DFT results

SiCoGe (Pnma), +1% uniaxial strain along [010] | PBEsol+DMFT | linear specific heat coefficient γ: 5.409 mJ/(mol K²)
PdAu5InSb (Amm2) | PBEsol+DMFT | linear specific heat coefficient γ: 5.568 mJ/(mol K²)
LaPdSn (No. 189), uniaxial strain ε = +1.5% along [11-20] | PBEsol+DMFT | linear specific heat coefficient γ: 2.220 mJ/(mol K²)
PdAgO2 (No. 53) | PBEsol+DMFT | linear specific heat coefficient γ: 5.092 mJ/(mol K²)
MgTaRh2 (I4/mmm) | PBEsol+DMFT | linear specific heat coefficient γ: 3.560 mJ/(mol K²)
WMo2Co2 (No. 107) | PBEsol+DMFT | linear specific heat coefficient γ: 17.635 mJ/(mol K²)
Co3Si (No. 63), (0 0 1) surface, slab thickness = 3.6 Å | PBEsol+DMFT | linear specific heat coefficient γ: 56.24 mJ/(mol K²)
RuPtNi3Al5 (No. 99) | PBEsol+DMFT | linear specific heat coefficient γ: 9.24 mJ/(mol K²)
Co2Mn (No. 140) | PBEsol+DMFT | linear specific heat coefficient γ: 54.18 mJ/(mol K²)
Fe3CoMn2 (No. 12), biaxially strained by +0.8% in the (001) plane | PBEsol+DMFT | linear specific heat coefficient γ: 51.840 mJ/(mol K²)
CoPt2Ni, thin film exposing the (100) face, ~9 Å thick ({110} of the parent tetragonal lattice), outermost Pt replaced by Sn | PBEsol+DMFT | linear specific heat coefficient γ: 58.24 mJ/(mol K²)
RhB (No. 71) | PBEsol+DMFT | linear specific heat coefficient γ: 2.288 mJ/(mol K²)
Heusler NbCo2Ga, (1 1 0) surface, slab thickness = 6.2 Å | PBEsol+DMFT | linear specific heat coefficient γ: 15.292 mJ/(mol K²)
cubic Laves phase TiCr2 | PBEsol+DMFT | linear specific heat coefficient γ: 4.590 mJ/(mol K²)
FeB (No. 63), +6.75% shear, axes [100] and [001] | PBEsol+DMFT | linear specific heat coefficient γ: 26.86 mJ/(mol K²); vs expt.: unstrained FeB (Pnma): Sommerfeld coefficient = 10.33 mJ/(mol K²)
K2NiF4-type Sr2MoO4, uniaxial [001] strain of +2%, laterally clamped | PBEsol+DMFT | linear specific heat coefficient γ: 11.025 mJ/(mol K²); vs expt.: Sr2MoO4 (I4/mmm): Sommerfeld coefficient = 11.97 mJ/(mol K²) (below 10 K, by heat-pulse calorimetry, on a polycrystal)
WC-type RuB | PBEsol+DMFT | linear specific heat coefficient γ: 1.378 mJ/(mol K²)
NbMoN (No. 129) | PBEsol+DMFT | linear specific heat coefficient γ: 2.073 mJ/(mol K²)
LaMo2Si2C (P4/mmm) | PBEsol+DMFT | linear specific heat coefficient γ: 8.190 mJ/(mol K²)
NiRu (No. 123), at the lattice parameters of NiPt | PBEsol+DMFT | linear specific heat coefficient γ: 9.120 mJ/(mol K²)
CrV2CN2 (No. 69) | PBEsol+DMFT | linear specific heat coefficient γ: 19.920 mJ/(mol K²)
YCo2Ag (P4/mmm) | PBEsol+DMFT | linear specific heat coefficient γ: 55.56 mJ/(mol K²)
TaTiCo2 (No. 123), 1:1 superlattice | PBEsol+DMFT | linear specific heat coefficient γ: 23.772 mJ/(mol K²)
Hf2Mn4Al3 (No. 164) | PBEsol+DMFT | linear specific heat coefficient γ: 84.420 mJ/(mol K²)